Simulation summary

DFT-HSE06 predicts that Y2ZnSe4 (R-3m) has a calculated smallest direct gap of 2.06 eV and a calculated band gap including spin-orbit coupling of 1.88 eV. DFT-HSE06 predicts that Ag2Rb3F6 (C2/c, No. 15) has a calculated smallest direct gap of 2.50 eV. DFT-HSE06 predicts that Mn2BaCs3Br9 (P-3m1, No. 164) has a calculated smallest direct gap of 4.91 eV. Experiment gives Al0.75Ga0.25N (alloy, wurtzite, P63mc) a band gap of 5.25 eV (film, 300 K, deep-UV photoluminescence). Experiment gives Al3GaN4 (alloy, P63mc) a band gap of 5.2 eV (film, doped, 295 K, photoluminescence). DFT-HSE06 gives Al3GaN4 (Pm, No. 6) a calculated smallest direct gap of 4.95 eV, a calculated band gap including spin-orbit coupling of 4.95 eV, a mass per unit volume of 4.04 g/cm^3 and an energy relative to competing phases of 4 meV atom⁻¹. DFT-HSE06 predicts that DySI (Pmmn, No. 59) (remark: 4f levels left out) has a calculated smallest direct gap of 3.48 eV, a calculated band gap including spin-orbit coupling of 3.30 eV and a calculated spin-orbit-corrected direct band-gap energy of 3.30 eV. DFT-HSE06 gives GdH2Cl (R-3m, No. 166) a calculated smallest direct gap of 2.87 eV. DFT-HSE06 predicts that CrTb3Se6 (Pnnm, No. 58) (remark: 4f levels left out) has a calculated smallest direct gap of 0.90 eV. DFT-r2SCAN gives Ag4TeO5 (C2/c, No. 15) a calculated smallest direct gap of 0.25 eV and a calculated band gap including spin-orbit coupling of 0.24 eV. DFT-HSE06 predicts that Ge4SeS3 (P-1, No. 2) has a calculated smallest direct gap of 1.63 eV and a calculated band gap including spin-orbit coupling of 1.62 eV. DFT-HSE06 predicts that Am4Zr3O12 (P-1) has a calculated smallest direct gap of 2.95 eV. r2SCAN+U predicts that CoMgSr3O6 (C2/c, No. 15) has a calculated smallest direct gap of 2.04 eV. DFT-HSE06 predicts that CaHf4P6O24 (R-3, No. 148) has a calculated smallest direct gap of 6.86 eV, a calculated band gap including spin-orbit coupling of 6.85 eV and a calculated spin-orbit-corrected direct band-gap energy of 6.85 eV. DFT-HSE06 predicts that Hf2Sr3O7 (Cmc21, No. 36) has a calculated smallest direct gap of 5.84 eV. r2SCAN+U+rVV10 gives MnPbCs2Br6 (P-3m1, No. 164) a calculated smallest direct gap of 3.82 eV and a calculated band gap including spin-orbit coupling of 3.13 eV. DFT-HSE06 gives Y4CaSi3O13 (P63, No. 173) a calculated smallest direct gap of 6.44 eV and a calculated band gap including spin-orbit coupling of 6.44 eV. GW (G0W0 from r2SCAN) predicts that thortveitite-type Sc2Ge2O7 (C2/m) has a calculated smallest direct gap of 7.15 eV, a Z factor at the valence band edge of 0.78, a QP weight at the CBM of 0.83, a calculated band gap including spin-orbit coupling of 7.15 eV and a calculated spin-orbit-corrected direct band-gap energy of 7.15 eV.